DFT results

According to DFT-PBEsol, SnGeIn4Se8 (R3m) has a unit cell dimension a of 8.176 Å, a c-axis lattice parameter of 19.76 Å, a calculated density of 5.586 g/cm3 and a ⟨dNN⟩ of 2.666 Å.
Experimentally, unstrained CuCrO2 (P63/mmc) has a = 2.974, c = 11.4 Å (diffraction). At the DFT-PBEsol level, CuCrO2 (P63/mmc) (+0.75% biaxial strain in the (0001) plane) shows a unit cell dimension a of 2.987 Å, a c-axis lattice parameter of 11.26 Å, a calculated density of 5.634 g/cm3, a ⟨dNN⟩ of 1.870 Å, a shortest Cr–neighbor distance in the first coordination shell of 1.984 Å and a maximum distance from Cr to its first-shell neighbors of 1.984 Å.